r2SCAN predicts that ordered Sn$_{0.5}$Ge$_{0.5}$O$_2$ in No. 88 has a shear modulus of 61.2 GPa and a Young's modulus of 166 GPa.
r2SCAN with HSE06 band edges predicts that O substituting for F (OF) in silver tetrafluoroaurate in No. 140 has a unpaired electrons (charge 0) of 1 and a unpaired electrons (charge -1) of 0.00.
r2SCAN predicts that Ag$_2$SnGeS$_4$ in No. 31 has a band gap's slope at 300 K (by vibrations at a fixed lattice) of -0.88 meV/K, a band gap's zero point shift (by vibrations at a fixed lattice) of -133 meV and a band gap's shift at 300 K (by vibrations at a fixed lattice) of -330 meV.
r2SCAN+rVV10 predicts that YAsTe in No. 62 (calculated at 600 K) has a lattice thermal conductivity of 2.8 W/(m K), an isotopically pure lattice thermal conductivity of 2.8 W/(m K), a lattice thermal conductivity in 100 nm grains of 2.2 W/(m K), a lattice thermal diffusivity of 1.7 mm²/s, an isochoric heat capacity of 1.63 MJ/(m³ K) and a heat capacity weighted anharmonic linewidth percent of frequency of 1.7.
r2SCAN gives W$_{11}$Al$_4$ in No. 2 an energy of formation of 0.04 eV/atom.
HSE06 predicts that Sn$_4$SbAs$_2$ in No. 5 has a density of states within about 0.4 eV of the Fermi level of 0.368 states/eV per atom.
r2SCAN gives Cu$_4$GaGe in No. 63 an interband ε2 (3 eV) of 8.8 and an interband ε2 (5 eV) of 8.3.
r2SCAN gives Lu3GeS2 in C2/c a bulk modulus of 90 GPa.
r2SCAN+rVV10 predicts that Ag$_4$MnTe$_4$ in No. 121 has a mean Bader basin volume (Ag) of 23.7 Å³, a mean Bader basin volume (Mn) of 14.7 Å³ and a mean Bader basin volume (Te) of 36.4 Å³.
r2SCAN gives CoNiP in No. 216 a states at the Fermi level of 0.41 per eV per atom.
r2SCAN gives Co$_2$Al$_5$ in No. 194 a volume of 13.5 Å³/atom. When it is measured, the volume is 13.67 Å³/atom (diffraction).
vdW-DF-C09 predicts that BaAl$_2$AgGe in No. 107 has a density of states within about 0.2 eV of the Fermi level of 0.263 states/eV per atom.